Calculations on T-50 B with DFT (r2SCAN) yield a cell volume per atom of 7.7 Å3/atom. Experimentally, it has a volume of 8.12 Å³/atom (297 K, diffraction). Calculations on 1T-SnSe$_{2}$ in P$\bar{3}$m1, No. 164 with PBE0 yield a calculated E$_{g}$ (direct) of 2.54 eV. In the lab, it shows a smallest direct gap of 1.62 eV (optical measurement). Calculations on tetragonal YbAgAuSi$_{2}$ in I$\bar{4}$m2, No. 119 with DFT (r2SCAN) yield a mean Bader effective charge Q$_{B}$ of Yb of 1.49 e, a mean Bader effective charge Q$_{B}$ of Ag of -0.29 e, a mean Bader effective charge Q$_{B}$ of Au of -0.96 e and a mean Bader effective charge Q$_{B}$ of Si of -0.12 e. With DFT (r2SCAN), we obtain for SrPtGe2 in Cmcm a compression modulus of 73 GPa. With hybrid DFT (HSE06), we obtain for cubic Ba$_{4}$ScPu$_{3}$O$_{12}$ in Im$\bar{3}$m, No. 229 a calculated band gap E$_{g}$ of 0.00 eV. With DFT (r2SCAN), we obtain for PtPd2 in Cmcm (-4.5% uniaxial strain along [001], other dimensions held) a density of electronic states g(E) within roughly 0.2 eV on either side of the Fermi level of 1.672 states/eV per atom, an E$_{strain}$ of 25.87 meV per atom and a tension-positive uniaxial stress of -13.16 GPa. Calculations on 4H-ZnS in P63mc with DFT (r2SCAN) yield a u$_{rms}$ of Zn along c at 298 K of 0.102 Å, an rms vibrational amplitude of zinc in a direction perpendicular to c at 298 K of 0.102 Å, a u$_{rms}$ of S along c at 298 K of 0.089 Å and an rms vibrational amplitude of sulfur in a direction perpendicular to c at 298 K of 0.090 Å. Calculations on orthorhombic K$_{2}$NaInP$_{2}$ in Ibam, No. 72 with r2SCAN and r2SCAN+rVV10 yield a max. polar LO freq. of 293 cm⁻¹. Calculations on monoclinic CaBiCuSe$_{3}$ in P2$_{1}$/m, No. 11 with r2SCAN shifted to the HSE06 gap+SOC yield a calculated absorption onset energy minus bandgap of 0.39 eV, a direct absorption edge (α = 10 μm⁻¹) of 2.03 eV, an absorption coefficient at 589 nm from direct transitions of 13 per μm and a η$_{max}$ of an ideal 0.5 μm thick solar cell (direct transitions only) of 23.5 %. Calculations on monoclinic Cs$_{4}$V$_{2}$Se$_{7}$ in C2/m, No. 12 with r2SCAN+rVV10 yield a formation energy relative to the convex hull of 62 meV per atom, an E$_{coh}$ of 3.61 eV per atom and a mass density of 4.14 g/cm^3. Calculations on a neutral S vacancy defect (site 2 of 5) in trigonal Hf$_{4}$TiS$_{10}$ in P$\bar{3}$m1, No. 164 (supercell size: 45 atoms) with r2SCAN+D3(BJ) yield a net spin magnetic moment per cell of 1.973 Bohr magnetons and a largest local magnetic moment (spin contribution) of 0.535 Bohr magnetons. Calculations on monoclinic NaTiI$_{4}$ in P2/m, No. 10 with r2SCAN+U+rVV10 shifted to the HSE06 gap yield a calculated absorption onset energy minus bandgap of 0.17 eV, a direct absorption edge (α = 10 μm⁻¹) of 2.70 eV, an absorption coefficient at 589 nm from direct transitions of 0.00 per μm and a η$_{max}$ of an ideal 0.5 μm thick solar cell (direct transitions only) of 10.0 %. With DFT (r2SCAN), we obtain for wolframite InTaO$_{4}$ in P2/c, No. 13 a frequency of the strongest IR mode of 615 cm⁻¹, a highest infrared intensity among the vibrational modes of 1327 km/mol, an infrared intensity sum of 6489 km/mol and a max. polar LO freq. of 812 cm⁻¹. Calculations on rhombohedral ZnPb$_{3}$S$_{4}$ in R$\bar{3}$m, No. 166 with DFT (r2SCAN) yield a mass density of 7.118 g/cm^3, a ⟨d$_{NN}$⟩ of 2.841 Å, a lattice parameter a of 4.042 Å, a c-axis length of 40.33 Å and a ⟨d$_{NN}$⟩ (Zn site, 6-fold coordination) of 2.666 Å. With DFT (r2SCAN), we obtain for cubic Nb$_{3}$Sb in Pm$\bar{3}$n, No. 223 a width of the photon-energy interval showing hyperbolic behaviour of 0.00 eV, a C* (CIE L*C*h) of 3, a L* of 80, an a* of -3, a CIE 1976 colour parameter b* of 1 and a smallest principal value of ħω_p of 2.43 eV. Calculations on rhombohedral CaNi in R$\bar{3}$m, No. 166 with r2SCAN+rVV10 yield a main component V$_{zz}$ of the EFG tensor at Ca of -1.03 ×10²¹ V/m², a Ca-site field-gradient asymmetry parameter of 0.00, a Ca quadrupolar coupling constant C$_{Q}$ (absolute value) of 1.02 MHz, a highest-frequency Ca NQR line of 0.218 MHz, a main component V$_{zz}$ of the EFG tensor at Ni of -4.21 ×10²¹ V/m² and a Ni-site field-gradient asymmetry parameter of 0.00.